Formula; Symmetry; Case; experimental value; Method; Remark; Result
RuMo2TiN2; Imm2; -; -; DFT-PBEsol; -; bulk modulus 281 GPa
Ti4BC2; Cmcm; -; -; DFT-r2SCAN; -; resistivity times mean free path along worst axis 27.0 ×10⁻¹⁶ Ω m²
PaCuRbSe3; Cmcm; -; -; r²SCAN+rVV10 shifted to the HSE06 gap; -; "refractive index at long wavelengths 2.35; electronic permittivity 5.53; refractive index at 589 nm 2.54; birefringence at long wavelengths 0.233; birefringence at 589 nm 0.374; onset of direct absorption at 1 per μm 2.21 eV"
YCsTe3O8; R-3; -; a = 7.377, c = 28.933 Å (298 K, diffraction); BLYP; -; "lattice constant a 7.587 Å; lattice constant c 30.252 Å"
Li6KSbO6; R-3m; -; -; DFT-r2SCAN; -; "electron mass (in the ab plane) 0.49 m_e; electron mass (along c) 0.62 m_e"
NbAuN2 (01-12); R-3m; -; -; DFT-r2SCAN; -; surface ionization energy 5.14 eV
Mn3Ti3Sc2P4; Pmm2; -; -; DFT-r2SCAN; doubtful; volume 15.0 Å³/atom
BiAu2K4As; Amm2; -; -; r²SCAN+rVV10 shifted to the HSE06 gap; -; "refractive index at long wavelengths 2.78; electronic permittivity 7.71; refractive index at 589 nm 3.66; birefringence at long wavelengths 0.620; birefringence at 589 nm 1.341; onset of direct absorption at 1 per μm 1.91 eV"
MgGeBi2; R-3m; -; -; r²SCAN+rVV10; -; formation energy 0.11 eV/atom
andalusite (Al2SiO5); -; vacant Si site (Va_Si); -; r²SCAN with HSE06 band edges; further charges may be stable; emission width at 300 K (hole capture at charge -2) 0.68 eV
SnSc2S4; Cmcm; -; -; DFT-HSE06; -; "calculated least direct gap 1.82 eV; calculated band gap with spin-orbit coupling 1.21 eV; calculated least direct gap with spin-orbit coupling 1.81 eV"
CoZrP (101); Pnma; spin-unpolarized; -; DFT-PBEsol; -; work function 3.40 eV
Bi2Ca2Ba2S; I4/mmm; -; -; r²SCAN with spin–orbit coupling; -; "valence spin splitting 0.00 meV; valence spin splitting coefficient α 0.00 eV Å; conduction spin splitting 0.00 meV; conduction spin splitting coefficient α 0.00 eV Å"
ZnAuZr; P-6m2; -; -; DFT-r2SCAN; -; resistivity times mean free path along worst axis 21.3 ×10⁻¹⁶ Ω m²
Fe11WY; Imm2; -; -; DFT-r2SCAN; -; "states at Fermi level with spin-orbit coupling 0.60 per eV per atom; cohesive energy with spin-orbit coupling 4.74 eV/atom"
pyrochlore yttrium zirconate; -; electrons as charge carriers; -; HSE06 with spin–orbit coupling; -; "Seebeck coefficient at 900 K (doping 1e+18 per cm³) -600 μV/K; Seebeck coefficient at 900 K (doping 1e+19 per cm³) -403 μV/K; Seebeck coefficient at 900 K (doping 1e+20 per cm³) -214 μV/K; Seebeck coefficient at 900 K (doping 1e+21 per cm³) -68 μV/K"
CuRa2O3; Immm; -; -; r²SCAN shifted to the HSE06 gap; -; "calculated onset above band gap 0.42 eV; onset of direct absorption at 10 per μm 2.92 eV; direct absorption at 589 nm 0.00 per μm; efficiency of an ideal solar cell 0.5 μm thick by direct absorption 4.7 %"
Pd4Y3; R-3; -; -; DFT-r2SCAN; -; "field gradient Vzz (Y) -2.80 ×10²¹ V/m²; field gradient's asymmetry (Y) 0.17"
Ba3P6O6N8; P-3; O vacancy; -; r²SCAN with HSE06 band edges; further charges may be stable; "transition level above valence band (+2/+1) 0.54 eV; transition level below conduction band (+2/+1) 5.49 eV; transition level above valence band (+1/0) 1.12 eV; transition level below conduction band (+1/0) 4.91 eV"
Sc3GeTe2; Fddd; -; -; DFT-r2SCAN; -; calculated band gap with spin-orbit coupling 0.00 eV
ZnAg3Ba2Sb4; P-4m2; -; -; r²SCAN+rVV10; -; "quadrupole coupling size (Zn) 2.22 MHz; highest NQR line (Zn) 0.666 MHz"
Al2BeSiN4; I-42m; 300 K; -; DFT-r2SCAN; -; "cubic forces at classical thermal displacements percent of harmonic 11; four phonon percent of heat carrying phonons scattering 2; tunnelling percent of conductivity 0.00"
NaRb5SOTe; P4mm; -; -; GW (G₀W₀@HSE06); -; calculated smallest direct gap 2.615 eV
Rh8Ca3B6; Fmmm; dilute limit of Se doping; -; DFT-r2SCAN; it replaces B; "heat of solution at saturation 3.44 eV; change of volume 11.2 Å³ per solute atom"
ZrHfSi4C6; Cm; -; -; DFT-HSE06; -; calculated smallest direct gap 1.169 eV
rhombohedral chromium sesquiselenide; -; -; -; DFT-HSE06; -; net magnetic moment 1.20 μB/atom
Al6P3As2Sb; Cm; Hg substituting for Al (site 4 of 6), 1 in 36; -; DFT-r2SCAN; -; "lattice constant a 13.33 Å; lattice constant b 3.974 Å; lattice constant c 11.40 Å; mean distance from the doped site to its 4 nearest neighbours 2.578 Å; change in volume per atom 0.408 %"
Zn3Au4AgSr2; P-4m2; -; -; DFT-r2SCAN; -; "electrons per atom (filled shells, Ag 4d) 9.9; band centre from the Fermi level (filled shells, Ag 4d) -4.76 eV; electrons per atom (filled shells, Au 5d) 9.8; band centre from the Fermi level (filled shells, Au 5d) -4.75 eV; electrons per atom (filled shells, Zn 3d) 10; band centre from the Fermi level (filled shells, Zn 3d) -7.51 eV"
ZnCuRbS2; Cmme; -; -; DD-r²SCANH; -; calculated band gap 3.80 eV
Ca2In2S5; P-3m1; -; -; r²SCAN+rVV10 shifted to the HSE06 gap; -; "refractive index at long wavelengths 2.26; electronic permittivity 5.11; refractive index at 589 nm 2.40; birefringence at long wavelengths 0.090; birefringence at 589 nm 0.190; onset of direct absorption at 1 per μm 2.25 eV"
AgGaSiSe4; I-4; -; -; r²SCAN+rVV10; -; "bulk over shear modulus 2.00; longitudinal sound speed 3.66 km/s; transverse sound speed 2.00 km/s; mean sound speed 2.23 km/s; Debye temperature 230 K; minimum lattice thermal conductivity 0.51 W/(m K)"
VFr2Se2S; C2/m; -; -; r²SCAN+rVV10; -; formation energy -1.30 eV/atom